Simulation summary

At the PET-MAD-S 1.6 (machine-learned potential) level, gamma-Mg$_2$GeO$_4$ (+0.75% biaxial strain in the (001) plane) shows a volume of 10.1 Å³ per atom. Experimentally, unstrained Mg2GeO4 (Fd-3m) has a volume of 10.01 Å³/atom (diffraction). According to DFT-r2SCAN, AlMo in Cmmm has a density of states within about 0.2 eV of the Fermi level of 0.521 states/eV per atom, a mean Fermi velocity of 6.632 10⁵ m/s, a Drude plasma energy (mean over directions) of 7.104 eV and a resistivity times mean free path, ρλ (mean over directions) of 7.593 10⁻¹⁶ Ω m². According to DFT-PBEsol, NbAlN$_2$ in P3m1 has a formation energy of -0.95 eV per atom. At the SevenNet-l3i5 (machine-learned potential) level, InGaAlAs3 in P3m1 shows a lowest optical phonon at the zone centre (negative if imaginary) of 49.01 cm⁻¹. At the DFT-r2SCAN level, Zr3Al2 in P42/mnm shows a density of 5.31 g/cm³, an energy above competing phases of 37 meV/atom, a cohesive energy of 5.29 eV/atom and a states at Fermi level of 0.96 per eV per atom. Experimentally, it has a density of 5.34 g/cm³ (X-ray density). According to r²SCAN+U+rVV10, Cr$_2$VO$_3$(OH)$_3$ in Cm has a volume of 8.8 Å³ per atom. At the DFT-r2SCAN level, YC$_6$ in Pm$\bar{3}$m shows a density of states within about 0.2 eV of the Fermi level of 0.289 states/eV per atom. According to DFT-r2SCAN, SrCa$_3$Mg$_2$P$_4$ in P2$_1$ has a magnetic moment of 0.00 μB per atom. According to r²SCAN+rVV10, EuIF in R$\bar{3}$m (remark: the magnetic order is undecided) has a largest atomic moment of 6.72 μB, a magnetisation of 0.97 T and a lead of parallel spins over the best other order of 0.0 meV per magnetic atom. According to r²SCAN+rVV10, Se4SCl2 in P1 has a density of 3.65 g/cm³, an energy above competing phases of 65 meV/atom and a cohesive energy of 2.49 eV/atom. At the DFT-PBEsol level, PbGe$_2$C in R3m (-0.8% biaxial strain in the (11-20) plane) shows a volume of 20.4 Å³ per atom. According to r²SCAN+rVV10, Au3InBi in Cc has a formation energy of -0.05 eV per atom. At the r²SCAN+rVV10 level, BaSrO$_2$ in R$\bar{3}$m shows a volume of 18.9 Å³ per atom. At the DFT-r2SCAN level, Mg$_2$InSbN$_4$ in Pmn2$_1$ shows a density of 5.09 g/cm³, an energy above competing phases of 7 meV/atom and a cohesive energy of 3.89 eV/atom. At the r²SCAN+U level, RbCrF$_3$ in P3$_1$21 shows a largest atomic moment of 3.11 μB, a magnetisation of 0.61 T and a lead of parallel spins over the best other order of 23 meV per magnetic atom. At the DFT-r2SCAN level, Na$_2$LiVO$_4$ in Pc shows a computed least direct gap of 4.42 eV. According to MACE-MPA-0+D3(BJ) (machine-learned potential), YAlN$_2$ in P3m1 has a formation energy of -1.35 eV per atom. According to a learned potential, quasi-harmonic to first order, on a structure that the potential relaxed and DFT didn't, Zr$_3$Sn in Cmcm has a mean linear thermal expansion at 300 K by a learned potential of 7.4 10⁻⁶/K, a mean linear thermal expansion from 300 to 1000 K by a learned potential of 7.6 10⁻⁶/K, a mean Grüneisen parameter at 300 K by a learned potential of 1.31, a thermal pressure coefficient at 300 K by a learned potential of 2.38 MPa/K, a thermal expansion along a at 300 K by a learned potential of 2.4 10⁻⁶/K and a thermal expansion along b at 300 K by a learned potential of 12.5 10⁻⁶/K. At the DFT-PBEsol level, MgZnSSe in P3m1 (at 3 GPa) shows a lowest optical phonon at the zone centre (negative if imaginary) of 47.74 cm⁻¹, a mean lattice thermal conductivity at 300 K of 9.187 W/(m K), a lattice thermal conductivity across the c axis at 300 K of 9.772 W/(m K), a lattice thermal conductivity along the c axis at 300 K of 8.018 W/(m K) and a mean lattice thermal conductivity at 300 K with a single isotope of each element of 9.665 W/(m K). According to DFT-r2SCAN, tetragonal TlSe in I4/mcm has a formation energy of -0.38 eV per atom. As measured, it has a formation enthalpy of -61.1 kJ/mol (tetragonal, 298 K). According to DFT-r2SCAN, SrCa$_3$O$_4$ in Cmmm has a density of 3.86 g/cm³, an energy above competing phases of 29 meV/atom and a cohesive energy of 5.55 eV/atom. According to DFT-PBE, YScNb$_2$O$_8$ in P2 (remark: doubtful: it includes the strain energy of another functional's geometry) has a formation energy of -3.07 eV per atom. According to r²SCAN+rVV10, wurtzite GaN in P6$_3$mc has a volume of 11.3 Å³ per atom. Experiment gives GaN (P63mc) a volume of 11.52 Å³/atom (diffraction). At the DFT-PBE level, RbFeSiO$_4$ in Cm shows a density of 3.09 g/cm³ and a cohesive energy of 5.32 eV/atom.